Simulation summary

Q: What does r²SCAN give for Li$_{6}$U$_{2}$ZrN$_{6}$ (space group P$\bar{3}$1m)?
A: The energy above hull is 33 meV/atom, the cohesive energy is 4.82 eV/atom, the states at Fermi level is 0.38 per eV per atom, the unenhanced Sommerfeld coefficient is 13.3 mJ/(mol K²), the density is 6.87 g/cm³ and the formation energy with spin-orbit coupling is -1.177 eV/atom.

Task: estimate the PBEsol+DMFT result for the Sr$_{2}$Ag$_{2}$NiO$_{2}$Se$_{2}$ (100) surface (space group I4/mmm) (4.0 Å thick film).
Answer: electronic heat capacity coefficient γ 40.995 mJ/(mol K²)

Q: What does r2SCAN+rVV10, harmonic give for ScInSe$_{2}$ (space group R$\bar{3}$m)?
A: The ratio of the lowest phonon gap's upper edge to its lower (1 if there is no gap) by r2SCAN is 1, the zero-point energy by r2SCAN is 23.1 meV per atom and the vibrational entropy at 298 K by r2SCAN is 170.4 J/(mol K).

Q: What does GGA-PBEsol give for Y3AlN (space group Pm-3m)?
A: The lowest optical phonon at the zone centre (negative if imaginary) is 140.8 cm⁻¹, the mean linear thermal expansion coefficient at 300 K is 7.885 10⁻⁶/K, the mean Grüneisen parameter at 300 K is 1.254, the heat capacity at constant pressure at 300 K is 114.80 J/(mol K) and the entropy at 298.15 K is 147.35 J/(mol K).

Q: What does r2SCAN+rVV10 give for CuCrP$_{2}$Se$_{6}$ (space group C2) (remark: At 298 K the displacement of Cu is too large for harmonic theory to hold)?
A: The isochoric heat capacity (50 K) is 90 J/(mol K), the isochoric heat capacity (100 K) is 155 J/(mol K), the isochoric heat capacity (200 K) is 208 J/(mol K), the isochoric heat capacity (298 K) is 228 J/(mol K), the isochoric heat capacity (600 K) is 243 J/(mol K) and the isochoric heat capacity (1000 K) is 247 J/(mol K).

Task: estimate the r²SCAN result for LaCuZnGe$_{2}$ (space group I$\bar{4}$m2).
Answer: energy above hull 13 meV/atom, cohesive energy 3.97 eV/atom, states at Fermi level 0.29 per eV per atom, unenhanced Sommerfeld coefficient 3.45 mJ/(mol K²) and density 7.30 g/cm³

Task: estimate the r²SCAN result for Co$_{3}$Ir (space group Imm2).
Answer: energy above hull 23 meV/atom, cohesive energy 5.30 eV/atom, states at Fermi level 0.88 per eV per atom, unenhanced Sommerfeld coefficient 8.28 mJ/(mol K²), density 13 g/cm³ and formation energy with spin-orbit coupling 0.018 eV/atom

Q: What does r2SCAN+rVV10 give for CrP$_{2}$Se$_{6}$ (space group R3)?
A: The energy above hull is 22 meV/atom, the cohesive energy is 3.29 eV/atom, the states at Fermi level is 0.47 per eV per atom, the unenhanced Sommerfeld coefficient is 9.99 mJ/(mol K²) and the density is 4.47 g/cm³.

Task: estimate the r2SCAN+rVV10 result for BaSrMg2Bi4 (space group I4mm).
Answer: energy above hull 12 meV/atom, cohesive energy 3.02 eV/atom, states at Fermi level 0.19 per eV per atom, unenhanced Sommerfeld coefficient 3.52 mJ/(mol K²), density 7.03 g/cm³ and formation energy with spin-orbit coupling -0.759 eV/atom

Task: estimate the PBEsol+DMFT result for TiIrNiZn (space group I-4m2).
Answer: electronic heat capacity coefficient γ 3.840 mJ/(mol K²)

Q: What does PBEsol+DMFT give for IrNi$_{5}$ (space group P$\bar{6}$2m) ((0001) in-plane biaxial strain of +1.5%, no out-of-plane cell relaxation)?
A: The electronic heat capacity coefficient γ is 56.406 mJ/(mol K²).

Q: What does r²SCAN give for Y$_{3}$AlTiS$_{7}$ (space group P6$_{3}$)?
A: The isochoric heat capacity (50 K) is 58 J/(mol K), the isochoric heat capacity (100 K) is 150 J/(mol K), the isochoric heat capacity (200 K) is 239 J/(mol K), the isochoric heat capacity (298 K) is 269 J/(mol K), the isochoric heat capacity (600 K) is 292 J/(mol K) and the isochoric heat capacity (1000 K) is 296 J/(mol K).

Q: What does PBEsol+DMFT give for Mn2MoN (space group R3m) (+2% biaxial strain in the (11-20) plane)?
A: The electronic heat capacity coefficient γ is 26.468 mJ/(mol K²).

Task: estimate the r²SCAN result for LaAu$_{3}$Zn (space group Pnma).
Answer: energy above hull 55 meV/atom, cohesive energy 3.77 eV/atom, states at Fermi level 0.44 per eV per atom, unenhanced Sommerfeld coefficient 5.20 mJ/(mol K²), density 12.62 g/cm³ and formation energy with spin-orbit coupling -0.640 eV/atom

Q: What does r²SCAN give for MgPtZn$_{3}$ (space group P2$_{1}$/m)?
A: The energy above hull is 79 meV/atom, the cohesive energy is 2.75 eV/atom, the states at Fermi level is 0.22 per eV per atom, the unenhanced Sommerfeld coefficient is 2.60 mJ/(mol K²), the density is 8.75 g/cm³ and the formation energy with spin-orbit coupling is -0.376 eV/atom.

Q: What does r²SCAN give for ZrRhPtZn (space group I$\bar{4}$m2)?
A: The energy above hull is 4 meV/atom, the cohesive energy is 5.48 eV/atom, the states at Fermi level is 0.29 per eV per atom, the unenhanced Sommerfeld coefficient is 2.68 mJ/(mol K²), the density is 11.96 g/cm³ and the formation energy with spin-orbit coupling is -0.898 eV/atom.

Experimentally, Ni3In (P63/mmc) has a Sommerfeld coefficient of 51.6 mJ/(mol K²) (with the phonons' share taken from Ni₃Sn, at a low temperature, from the heat capacity, on a sintered polycrystal).
Task: estimate the PBEsol+DMFT result for Ni$_{3}$In (space group Pm$\bar{3}$m) ([001]–[110] shear strain: +1.5%).
Answer: electronic heat capacity coefficient γ 26.920 mJ/(mol K²)

Q: What does PBEsol+DMFT give for AgNi$_{6}$Au (space group P4/mmm)?
A: The electronic heat capacity coefficient γ is 147.92 mJ/(mol K²).

Task: estimate the r²SCAN result for Ag$_{6}$ZnAl$_{5}$ (space group C2/m).
Answer: energy above hull 38 meV/atom, cohesive energy 3.06 eV/atom, states at Fermi level 0.23 per eV per atom, unenhanced Sommerfeld coefficient 6.5 mJ/(mol K²) and density 7.27 g/cm³

Task: estimate the r²SCAN result for the Pd$_{3}$Ga$_{7}$ phase.
Answer: volume change on forming from the elements -5.59 %, heat of formation -406 kJ/mol, energy above competing phases -22 kJ/mol, Young's modulus 137 GPa, bulk modulus 109 GPa and shear modulus 53 GPa

Task: estimate the r²SCAN result for MnFeCo2 (space group P4/mmm).
Answer: energy above hull 15 meV/atom, cohesive energy 4.54 eV/atom, states at Fermi level 0.32 per eV per atom, unenhanced Sommerfeld coefficient 3.04 mJ/(mol K²) and density 8.27 g/cm³

Experiment gives CoSbS (Pmn21) a density of 6.89 g/cm³ (costibite, calculated from cell, X-ray).
Q: What does r²SCAN give for costibite CoSbS (space group Pmn21)?
A: The energy above hull is 10 meV/atom, the cohesive energy is 3.77 eV/atom, the states at Fermi level is 0.04 per eV per atom, the unenhanced Sommerfeld coefficient is 0.30 mJ/(mol K²), the density is 6.92 g/cm³ and the formation energy with spin-orbit coupling is -0.358 eV/atom.

Q: What does r2SCAN+rVV10 give for Ca$_{2}$Sn$_{2}$As$_{3}$ (space group C2/m)?
A: The energy above hull is 87 meV/atom, the cohesive energy is 3.68 eV/atom, the states at Fermi level is 0.20 per eV per atom, the unenhanced Sommerfeld coefficient is 3.22 mJ/(mol K²), the density is 4.74 g/cm³ and the formation energy with spin-orbit coupling is -0.740 eV/atom.

Task: estimate the PBEsol+DMFT result for VWS3Se (space group No. 156).
Answer: electronic heat capacity coefficient γ 13.476 mJ/(mol K²)